Calculated properties

1. LiPb3 (Pm-3m): isotropic Eliashberg theory in PBEsol superconducting critical temperature Tc from the isotropic Eliashberg equations 4.7 K
2. Ir2BaBP (#107): isotropic Eliashberg theory in PBEsol superconducting critical temperature Tc from the isotropic Eliashberg equations 0.0 K
3. PbCdAu (#216): isotropic Eliashberg theory in PBEsol superconducting critical temperature Tc from the isotropic Eliashberg equations 0.2 K
4. Nb7Zr (#166): isotropic Eliashberg theory in PBEsol superconducting critical temperature Tc from the isotropic Eliashberg equations 16.5 K
5. CdZrSc (#107): isotropic Eliashberg theory in PBEsol superconducting critical temperature Tc from the isotropic Eliashberg equations 0.0 K
6. IrCaSi3 (#107): isotropic Eliashberg theory in PBEsol superconducting critical temperature Tc from the isotropic Eliashberg equations 2.1 K [experiment: superconducting temperature 3.6 K (from the specific heat's onset, on a multiphase polycrystal)]
7. Cd2K (#74): isotropic Eliashberg theory in PBEsol superconducting critical temperature Tc from the isotropic Eliashberg equations 0.3 K
8. Ti3ON (#160): isotropic Eliashberg theory in PBEsol superconducting critical temperature Tc from the isotropic Eliashberg equations 6.7 K